Calculated properties

Experimentally, unstrained CdS (cubic, F-43m) has a band gap of 2.48 eV. GLLB-SC predicts that zinc-blende cadmium sulfide in F$\bar{4}$3m (+2.4% (001) biaxial strain, out-of-plane dimension fixed) has a calculated bandgap energy of 2.17 eV.

PET-OMAD-S (machine-learned potential) predicts that In$_4$P$_3$Sb in I$\bar{4}$2m has an elastic tensor component C$_{44}$ of 37.11 GPa, a ν$_{VRH}$ of 0.291, a Vickers hardness (empirical model) of 4.188 GPa, a polycrystalline P-wave velocity of 4.293 km s⁻¹, a polycrystalline shear wave velocity of 2.331 km s⁻¹ and a θ$_D$^el of 256.8 K.

PET-OMat-S (machine-learned potential) predicts that magnesium germanium nitride in R$\bar{3}$m has a formation energy per atom of -0.38 eV per atom.

DFT (PBE) predicts that the Pt$_2$LaGeSi(100) surface in P4/nmm (6.5-Å-thick slab) has a ⟨d$_{NN}$⟩ of 2.603 angstrom, a slab thickness between the outermost nuclei of 4.590 angstrom and a shortest nearest-neighbor distance of 2.383 angstrom.

hybrid DFT (HSE06) gives B2SeS in P2/m a calculated lowest direct bandgap of 3.01 eV.

DFT (PBEsol) gives CdMgLi$_2$ in Fm$\bar{3}$m an electrical resistivity of a square nanowire 8 nm wide at 300 K of 17.3 μΩ cm and a phonon-limited mass resistivity at 300 K of 27.8 μΩ cm g/cm³.

DFT (PBE) gives Mn$_3$S$_{16}$ in P$\bar{1}$ a calculated lowest direct bandgap of 0.16 eV.

DFT (r2SCAN) predicts that RhOs$_2$Pa$_3$P$_3$ in P$\bar{6}$m2 has an average volume per atom of 18.2 Å3/atom.

r2SCAN+U predicts that ReVBr$_6$ in R$\bar{3}$ has an average volume per atom of 26.6 Å3/atom.

the Bethe-Salpeter equation (on r2SCAN's bands) predicts that LiYCl4 in I41/a has a BSE binding energy of the lowest singlet exciton of 1.273 eV, a splitting between the lowest singlet and the lowest bright exciton of 0.000 meV, a total oscillator strength of the lowest bright exciton of 0.57 per nm³ and an energy of the lowest singlet exciton relative to the lowest triplet of 80.1 meV.

r2SCAN+rVV10, averaged at 300 K gives Cu$_2$ICl in P$\bar{3}$m1 an average hole effective mass of 1.26 m₀.

DFT (r2SCAN) predicts that EuB4O7 in P1 has a theoretical density of 4.71 g/cm³, an E$_{compound}$ − E$_{competing}$ phases of 69 meV per atom and a cohesive energy per atom of 6.63 eV per atom.

Experiment gives Cr3P (I-4) a formation enthalpy of -184 kJ/mol (at 298 K, from vapour pressures by Knudsen effusion). DFT (PBE) gives Cr$_3$P in Pm$\bar{3}$n a formation energy per atom of -0.35 eV per atom.

r2SCAN+D3(BJ)-ATM gives a freestanding sheet of Ti$_4$N$_4$Cl$_3$Br in Fmm2 (1L) a cleavage energy of 0.19 J m⁻².

DFT (PBEsol) gives InGaN$_2$ in P$\bar{4}$m2 an elastic tensor component C$_{33}$ of 219.4 GPa, an elastic tensor component C$_{44}$ of 103.8 GPa, a ν$_{VRH}$ of 0.300, a Vickers hardness (empirical model) of 11.03 GPa, a polycrystalline P-wave velocity of 6.215 km s⁻¹ and a polycrystalline shear wave velocity of 3.323 km s⁻¹.

Measurements on unstrained CeO2 (Fm-3m) find a volume of 13.20 Å³/atom (diffraction). SevenNet-l3i5 (machine-learned potential) gives ceria (CeO$_2$) ((001) biaxial strain, ε = +0.75%) an average volume per atom of 13.7 Å3/atom.

DFT (r2SCAN) gives Li2MgCr2O8 in P-3 a calculated bandgap energy of 3.05 eV.

DFT (r2SCAN) predicts that an interstitial hydrogen atom in Tl$_3$PdNi$_2$Y$_3$ in P$\bar{6}$ has a H–host binding energy for a single guest atom of 0.89 eV, a relaxation volume of one H interstitial of 1.9 Å3 and a Δμ$_{tot}$ of the cell upon incorporation of a single H atom of 0.00 Bohr magnetons.

r2SCAN+U predicts that a neutral oxygen-site vacancy in double perovskite MoNiBa$_2$O$_6$ in Fm$\bar{3}$m (O-rich) has a formation energy E$_f$ of 4.78 eV.

Measurements on Ti2O (hexagonal, P-3m1) find a density of 5 g/cm³ (X-ray density). DFT (r2SCAN) gives dititanium oxide in P$\bar{3}$1m a theoretical density of 5.12 g/cm³, an E$_{compound}$ − E$_{competing}$ phases of -31 meV per atom, a cohesive energy per atom of 6.05 eV per atom and an electronic density of states at the Fermi level N(E$_F$) of 0.39 per eV per atom.

DFT (PBE) gives Co$_2$PdPt in Pmmm a DOS near E$_F$ (about ±0.2 eV) of 1.193 states/eV per atom, a spin polarization ratio near the Fermi energy of -70.27 % and a maximum atom-resolved spin moment of 1.959 Bohr magnetons.

the Bethe-Salpeter equation (on r2SCAN's bands) gives HfGe$_2$O$_6$ in R3 a BSE binding energy of the lowest singlet exciton of 0.886 eV, a splitting between the lowest singlet and the lowest bright exciton of 0.000 meV, a total oscillator strength of the lowest bright exciton of 0.53 per nm³ and an energy of the lowest singlet exciton relative to the lowest triplet of 105.3 meV.

PET-OMat-S (machine-learned potential) predicts that hexagonal lithium peroxide ((11$\bar{2}$0) biaxial strain, ε = -1.5%) has a strain energy of 2.184 meV per atom and an avg. in-plane stress (+ = tension) of -2.848 GPa.

MACE-MPA-0 (machine-learned potential) predicts that VZrCSi in P4/mmm has a lowest zone-centre optic mode frequency (negative when imaginary) of -164.1 1/cm.